Simulation summary

Calculations on LiBi2 (P4/mmm) with r²SCAN+rVV10 yield a theoretical density of 8.77 g/cm3, a cohesive energy of 2.47 eV atom⁻¹ and a total DOS at the Fermi energy of 0.38 per eV per atom. Calculations on tetragonal CsCoFeO4 (No. 82) with HSE06 hybrid DFT yield a computed energy gap of 2.91 eV. With HSE06@PBE, we obtain for trigonal kalsilite (KAlSiO4) ((0001)-plane biaxial strain: -1%) a computed direct band gap of 6.399 eV. With Boltzmann equation in PET-MAD, on a structure that the potential relaxed and DFT didn't, we obtain for BaZnPF (P4/nmm) (temperature: 300) a coherence fraction κC/κL at 300 K (MLIP, BTE) of 3 %, a τ_4ph⁻¹/τ_tot⁻¹ for heat-carrying phonons at T = 300 K (machine-learned potential, Boltzmann equation) of 7 % and a Λ at κ_cum/κL = 0.5 (MLP-based phonon BTE, 300 K) of 27.7 nm. Calculations on monoclinic LiAuO2 (No. 12) with r²SCAN+rVV10 yield a lowest Γ-point optical vibrational wavenumber of -91 cm^-1 and a maximum zone-center phonon frequency with LO-TO splitting of 674 cm^-1. Calculations on rhombohedral Cs3ScBr6 (No. 148) with HSE06 hybrid DFT yield a computed energy gap of 4.83 eV. With optB86b-vdW, we obtain for rhombohedral ordered PtTe0.5Se0.5 (No. 160) a ΔEf of -0.28 eV atom⁻¹. With r2SCAN meta-GGA, we obtain for tetragonal Cs2Rh2Cd4Br (No. 123) a V/N of 30.3 Å³/atom. Calculations on Na2WO4 (Fd-3m) with DFT (PBEsol) yield a total (electronic + ionic) dielectric constant of 6.0. Experimentally, it has a static permittivity of 5.6 (ceramic, microwave frequency). With DFT (PBE), we obtain for tetragonal BaLaTe4 (No. 125) a V/N of 36.3 Å³/atom. Calculations on CeTcSi2 (P21/m) with DFT (PBE) yield a maximum on-site magnetic moment of 0.41 μB, a saturation magnetic polarisation Js of 0.08 T, an absolute value of the spin polarization at EF of 20 % and a lowest energy among non-FM spin configurations, referenced to FM of 3 meV per magnetic atom. With DFT-LDA, we obtain for AlB2-type ScB2 (external pressure of 5 GPa) a V/N of 9.4 Å³/atom. Experiment gives ScB2 (P6/mmm) at ambient pressure a volume of 10.08 Å³/atom (diffraction).